Calculated properties

ZnTe (P63mc) (at 4 GPa) was studied in hybrid DFT (HSE06), where its calculated band gap equals 2.55 eV. In experiments on ZnTe (F-43m) at ambient pressure, the band gap is 2.39 eV (2 K).
FeAl$_{3}$ (iron trialuminide) (Cmcm, #63) was studied in DFT (r2SCAN), where its stiffness coefficient c$_{44}$ equals 78.6 GPa, its stiffness coefficient c$_{55}$ equals 70.5 GPa and its stiffness coefficient c$_{66}$ equals 59.8 GPa.